Computed values

Task: estimate the HSE result for Rb<sub>2</sub>S<sub>5</sub>TiZr (Cmc2<sub>1</sub>).
Answer: calculated VBM–CBM gap 2.60 eV

Q: What does rev-vdW-DF2 give for GaN<sub>2</sub>Sc (P-3m1)?
A: The calculated VBM–CBM gap is 1.76 eV.

Q: What does r²SCAN give for Nb<sub>2</sub>RhTi (P4mm)?
A: The calculated VBM–CBM gap is 0.00 eV.

Task: estimate the HSE result for GeSn<sub>3</sub> (P-4m2).
Answer: calculated VBM–CBM gap 0.00 eV

Q: What does HSE give for Cd<sub>2</sub>P<sub>4</sub>SiSn (I-4)?
A: The calculated VBM–CBM gap is 2.03 eV.

Q: What does HSE give for Cd<sub>5</sub>Se<sub>2</sub>Te<sub>4</sub>Zn (P3m1)?
A: The calculated VBM–CBM gap is 1.21 eV.

Task: estimate the HSE result for AgNa<sub>3</sub>Np<sub>3</sub>S<sub>8</sub> (R-3m).
Answer: calculated VBM–CBM gap 1.34 eV

Task: estimate the HSE result for BaMgBiF (P4/nmm).
Answer: calculated VBM–CBM gap 1.50 eV
In experiments on it, the band gap is 0.9 eV (LaOAgS-type (1111) tetragonal, powder, diffuse reflectance).

Task: estimate the HSE result for EuGe<sub>2</sub>O<sub>5</sub> (C2/c).
Answer: calculated VBM–CBM gap 0.23 eV

Task: estimate the HSE result for PtS<sub>4</sub>Sn (Imma).
Answer: calculated VBM–CBM gap 1.64 eV

Task: estimate the HSE result for F<sub>6</sub>LiMnV (P321).
Answer: calculated VBM–CBM gap 3.70 eV

Q: What does HSE give for ClCs<sub>3</sub>O<sub>14</sub>Te<sub>2</sub>V<sub>4</sub> (Pnnm)?
A: The calculated VBM–CBM gap is 3.37 eV.

Q: What does DD-RSH-CAM with spin-orbit coupling give for Li<sub>2</sub>S<sub>4</sub>SnZn (Pmn2<sub>1</sub>)?
A: The calculated VBM–CBM gap is 3.84 eV.
Experiment gives Li2S4SnZn (phase not stated) a band gap of 2.87 eV.

Task: estimate the HSE result for F<sub>7</sub>O<sub>4</sub>Sb<sub>3</sub> (P2<sub>1</sub>/m).
Answer: calculated VBM–CBM gap 3.76 eV

Task: estimate the HSE result for a disordered solid solution of MoO<sub>0.057</sub>Se<sub>1.943</sub> (R3m).
Answer: calculated VBM–CBM gap 1.44 eV

Q: What does HSE give for GeHg<sub>2</sub>S<sub>2</sub>Si (Pc)?
A: The calculated VBM–CBM gap is 0.00 eV.